Calculated properties

At the r²SCAN+rVV10 level, NH4VO3 in Pbcm shows a slope of Eg versus pressure of -18.9 meV/GPa, a theoretical band gap volume deformation potential of 0.84 eV, a theoretical aV (lowest direct gap) of 0.41 eV and a bulk modulus of elasticity of 44.4 GPa. When In2O3 (Pbca) is measured, the bulk modulus is 189 GPa (powder, synchrotron XRD in a diamond anvil cell). According to DFT (r2SCAN), In2O3 in #61 has a slope of Eg versus pressure of 36.4 meV/GPa, a theoretical band gap volume deformation potential of -6.42 eV, a theoretical aV (lowest direct gap) of -6.22 eV and a bulk modulus of elasticity of 176 GPa. At the DFT (r2SCAN) level, Mg2In3CrS8 in R-3m shows a slope of Eg versus pressure of 17.1 meV/GPa, a theoretical band gap volume deformation potential of -1.28 eV, a theoretical aV (lowest direct gap) of -0.92 eV, a slope of ln(magnetic moment) vs. ln(volume) of 0.34 and a bulk modulus of elasticity of 75.2 GPa. At the DFT (r2SCAN) level, Sc3AuO6 in #2 shows a slope of Eg versus pressure of 20.7 meV/GPa, a theoretical band gap volume deformation potential of -3.61 eV, a theoretical aV (lowest direct gap) of -4.54 eV and a bulk modulus of elasticity of 174 GPa. According to DFT (r2SCAN), AuCuSe3S in #11 has a slope of Eg versus pressure of -91.0 meV/GPa, a theoretical band gap volume deformation potential of 3.01 eV, a theoretical aV (lowest direct gap) of 1.33 eV and a bulk modulus of elasticity of 33.1 GPa. According to r²SCAN+rVV10, C3H5N5O in P21/c has a slope of Eg versus pressure of -79.9 meV/GPa, a theoretical band gap volume deformation potential of 1.50 eV, a theoretical aV (lowest direct gap) of 1.50 eV and a bulk modulus of elasticity of 18.8 GPa. According to r²SCAN+U, ordered Ba0.5Sr0.5Fe2O4 in #36 has a slope of Eg versus pressure of -11.5 meV/GPa, a theoretical band gap volume deformation potential of 0.85 eV, a theoretical aV (lowest direct gap) of 0.83 eV, a slope of ln(magnetic moment) vs. ln(volume) of 0.08 and a bulk modulus of elasticity of 73.9 GPa. At the DFT (r2SCAN) level, AgSrP2O7 in #14 shows a slope of Eg versus pressure of 6.5 meV/GPa, a theoretical band gap volume deformation potential of -0.40 eV, a theoretical aV (lowest direct gap) of -0.46 eV, a slope of ln(magnetic moment) vs. ln(volume) of -0.01 and a bulk modulus of elasticity of 61.5 GPa. At the r²SCAN+rVV10 level, C10H14O3 in #4 shows a slope of Eg versus pressure of -96.4 meV/GPa, a theoretical band gap volume deformation potential of 1.14 eV, a theoretical aV (lowest direct gap) of 1.14 eV and a bulk modulus of elasticity of 11.8 GPa. According to r²SCAN+U, CrCuRbF6 in #5 has a slope of Eg versus pressure of -7.3 meV/GPa, a theoretical band gap volume deformation potential of 0.33 eV, a theoretical aV (lowest direct gap) of 0.33 eV, a slope of ln(magnetic moment) vs. ln(volume) of 0.02 and a bulk modulus of elasticity of 44.8 GPa. According to r²SCAN+rVV10, ordered Mg0.5Zn0.5Te in #8 has a slope of Eg versus pressure of 78.5 meV/GPa, a theoretical band gap volume deformation potential of -3.47 eV, a theoretical aV (lowest direct gap) of -3.47 eV and a bulk modulus of elasticity of 44.3 GPa. According to DFT (r2SCAN), BeGd2EuO5 in #14 has a slope of Eg versus pressure of -1.5 meV/GPa, a theoretical band gap volume deformation potential of 0.22 eV, a theoretical aV (lowest direct gap) of 0.19 eV, a slope of ln(magnetic moment) vs. ln(volume) of 0.03 and a bulk modulus of elasticity of 148 GPa.